Task: estimate the HSE06 with spin–orbit coupling result for p-type conduction in Cd<sub>4</sub>TeSe<sub>2</sub>S (space group No. 121).
Answer: Seebeck coefficient at 600 K (doping 1e+18 per cm³) 599 μV/K, Seebeck coefficient at 600 K (doping 1e+19 per cm³) 403 μV/K, Seebeck coefficient at 600 K (doping 1e+20 per cm³) 221 μV/K and Seebeck coefficient at 600 K (doping 1e+21 per cm³) 86 μV/K

Q: What does r²SCAN give for BaPd<sub>4</sub>Ge<sub>4</sub> (space group No. 87)?
A: The states at the Fermi level per eV per atom of its element (Ba 5d) is 0.42, the states at the Fermi level per eV per atom of its element (Pd 4d) is 0.15, the states at the Fermi level per eV per atom of its element (Ge 4s) is 0.026 and the states at the Fermi level per eV per atom of its element (Ge 4p) is 0.37.

Q: What does r²SCAN give for the (010) surface of CaPdSi (space group P21/c) (ending in CaPdSi over CaPdSi)?
A: The work function is 3.47 eV.

Q: What does r2SCAN+rVV10 give for a neutral Se vacancy in Cd2ZnTe2Se (space group Cmc21) (Se-rich)?
A: The defect formation energy is 3.08 eV.

Q: What does r2SCAN with HSE06 band edges give for S on Zn's site in CdZnS2 (space group P-4m2)?
A: The zero phonon line (hole capture at charge -1) is 1.77 eV, the relaxation energy (hole capture at charge -1) is 1.06 eV, the mean phonon energy (hole capture at charge -1) is 15 meV, the lower bound on the Huang Rhys factor (hole capture at charge -1) is 70.0, the classical barrier to nonradiative capture (hole capture at charge -1) is 0.12 eV and the emission peak if radiative (hole capture at charge -1) is 0.71 eV.

Task: estimate the r²SCAN result for EuMgPd (space group Pnma).
Answer: unscreened plasma energy of free electrons 3.52 eV, least unscreened plasma energy over polarisations 3.00 eV, lowest plasmon 9.91 eV, plasmonic quality −ε1/ε2 at 633 nm 0.51, sunlight absorbed by an opaque piece 38 % and daylight through a 10 nm film 35 %

Task: estimate the PBEsol+SOC result for RhNiAg<sub>4</sub> (space group No. 47) (constrained to the RhPdAg<sub>4</sub> lattice).
Answer: calculated band gap 0.00 eV

Task: estimate the r²SCAN result for the Mg/AlGaN<sub>2</sub>(000-1) interface.
Answer: interface energy -0.17 J/m²

Q: What does r²SCAN give for CoIn<sub>2</sub> (space group No. 123)?
A: The volume is 19.2 Å³ per atom.
As measured, CoIn2 (Fddd) has a volume of 18.46 Å³/atom (diffraction).

Q: What does r²SCAN give for η-Mn3N2 (space group I4/mmm)?
A: The thermal pressure at 300 K (a) is 4.5 MPa/K, the thermal pressure at 300 K (b) is 4.5 MPa/K and the thermal pressure at 300 K (c) is 2.5 MPa/K.

Task: estimate the r²SCAN result for Ca<sub>3</sub>Zn<sub>3</sub>Ga (space group No. 12).
Answer: bulk modulus 42 GPa

Q: What does r²SCAN give for the 99Ru Mössbauer effect in Nb<sub>5</sub>CrRu<sub>10</sub>B<sub>4</sub> (space group No. 83)?
A: The mean isomer shift against Ru metal is -0.10 mm/s.